First-principles data

When EuHfS₃ (space group Pnma) (at T = 300 K) is calculated with r²SCAN, the lattice thermal conductivity (a) is 2.8 W/(m K), the lattice thermal conductivity (b) is 2.3 W/(m K) and the lattice thermal conductivity (c) is 2.2 W/(m K). When HfNbMo₄ (space group F4̄3m) is calculated with r²SCAN, the mean Bader basin volume (Hf) is 14.5 Å³, the mean Bader basin volume (Nb) is 16.6 Å³ and the mean Bader basin volume (Mo) is 18.5 Å³. We ran r2SCAN+rVV10 on dicobalt boride (space group I4/mmm) and found that its density of states within about 0.4 eV of the Fermi level is 1.029 states/eV per atom, its spin polarisation near the Fermi level is -71.32 % and its largest spin moment on one atom is 1.118 μB. In experiments on Co2B (I4/mcm), the ordered moment is 0.764 μB (for Co, saturation magnetization). We ran r²SCAN on rocksalt gallium telluride (space group Fm3̄m) (uniaxial strain ∥ [111]: -3%) and found that its lowest optical phonon at the zone centre (negative if imaginary) is 71.21 cm⁻¹. We ran r²SCAN on SnGe3W4O16 (space group R3) and found that its density is 5.62 g/cm³, its energy above competing phases is 99 meV/atom and its cohesive energy is 5.76 eV/atom. When Bi2S6O21 (space group P-1) is calculated with r²SCAN, the highest polar longitudinal frequency is 1406 cm-1. When Ca5Ge3 (space group I4/mcm) is calculated with r²SCAN (remark: may be too low, without LO-TO splitting), the highest phonon frequency is 243 cm-1. When Ta₂Mo₂CN (space group Imm2) is calculated with BEEF-vdW (remark: doubtful: it includes the strain energy of another functional's geometry), the formation energy is -0.41 eV per atom. We ran r²SCAN on Zr₂InGa₂ (space group P4/mbm) and found that its mean Bader charge (Zr) is 1.32 e, its mean Bader charge (In) is -0.35 e and its mean Bader charge (Ga) is -1.15 e. We ran r2SCAN+rVV10 on ordered Cs₂Hg₀.₅Cd₀.₅Sn (space group Pmma) and found that its shear modulus is 5 GPa and its Young's modulus is 13 GPa. When CH₃KO₄S (space group P2₁/c) is calculated with r2SCAN+rVV10 shifted to the HSE06 gap, the refractive index at 589 nm (at 25° from c) is 1.54, the refractive index at 589 nm (along b) is 1.54 and the refractive index at 589 nm (at 28° from a) is 1.57. We ran r2SCAN+rVV10 with HSE06 band edges on a MoₓW₁₋ₓS₂ (x = 0.25)/PtS₂ van der Waals heterostructure (remark: this method failed a lab check: barrier for holes) and found that its hole barrier from the lower sheet into the upper is -0.929 eV. When rubidium calcium hydride (space group Pm3̄m) is calculated with HSE06, the mean electron effective mass is 0.48 electron masses. We ran r²SCAN on Ba₃Zn₂Si₄ (space group C2/m) and found that its plasma frequency is 1.98 eV, its rms Fermi velocity is 4.06 ×10⁵ m/s, its resistivity times mean free path is 54.7 ×10⁻¹⁶ Ω m², its lowest plasma frequency is 1.03 eV, its highest plasma frequency is 2.52 eV and its resistivity times mean free path along best axis is 38.3 ×10⁻¹⁶ Ω m². When magnesium metasilicate (space group P2₁) is calculated with SCAN, the formation energy is -2.97 eV per atom. In the lab, MgSiO3 (enstatite, Pbca) shows a formation enthalpy of -1547.8 kJ/mol (298 K). When VMo₃B₄ (space group Cmc2₁) (Cmc21-type order, 50% pairs of dissimilar atoms) is calculated with HSE06, the calculated band gap is 0.00 eV. When p-type conduction in AlTa₃(PO₄)₆ (space group R3) is calculated with r2SCAN + SOC (remark: The holes are so heavy that they may hop rather than move in bands, which the calculation assumes), the highest power factor over relaxation time (300 K) is 5.1 ×10¹⁰ W/(m K² s), the highest power factor over relaxation time (600 K) is 5.9 ×10¹⁰ W/(m K² s) and the highest power factor over relaxation time (900 K) is 5.3 ×10¹⁰ W/(m K² s). We ran r²SCAN on FrAm₂Ta₃O₁₀ (space group P4/mmm) and found that its field gradient Vzz (Fr) is 4.57 ×10²¹ V/m² and its field gradient's asymmetry (Fr) is 0.00. We ran r2SCAN+rVV10 on amorphous Al₀.₅₅Si₀.₄₅O₁.₀₅N₀.₄₅ (remark: a learned potential made the glass) and found that its harmonic heat capacity (500 K) is 0.989 J/(g K) and its harmonic heat capacity (600 K) is 1.05 J/(g K). We ran r2SCAN+rVV10 on ordered RbAuSe₀.₅S₀.₅ (space group Amm2) and found that its distance to the next valence band is 0.93 eV. When Sc₃PdAl₂ (space group P4/mmm) is calculated with r²SCAN, the reflectance (450 nm) is 49 %, the reflectance (550 nm) is 57 %, the reflectance (633 nm) is 58 % and the reflectance (650 nm) is 58 %. When Rb₂NbSCl₅ (space group I4mm) is calculated with r2SCAN+rVV10, the nearest neighbours (Nb–S) is 2.19 Å, the nearest neighbours (Nb–Cl) is 2.41 Å and the nearest neighbours (Rb–S) is 3.49 Å. We ran r²SCAN on Cs₂LiCuF₆ (space group P3̄m1) and found that its site moments (Cu) is 1.19 μB and its site moments (F) is 0.13 μB. We ran r²SCAN on LaPt₅Sn₂ (space group Immm) and found that its mean Bader basin volume (La) is 21.2 Å³, its mean Bader basin volume (Pt) is 20.9 Å³ and its mean Bader basin volume (Sn) is 16.9 Å³.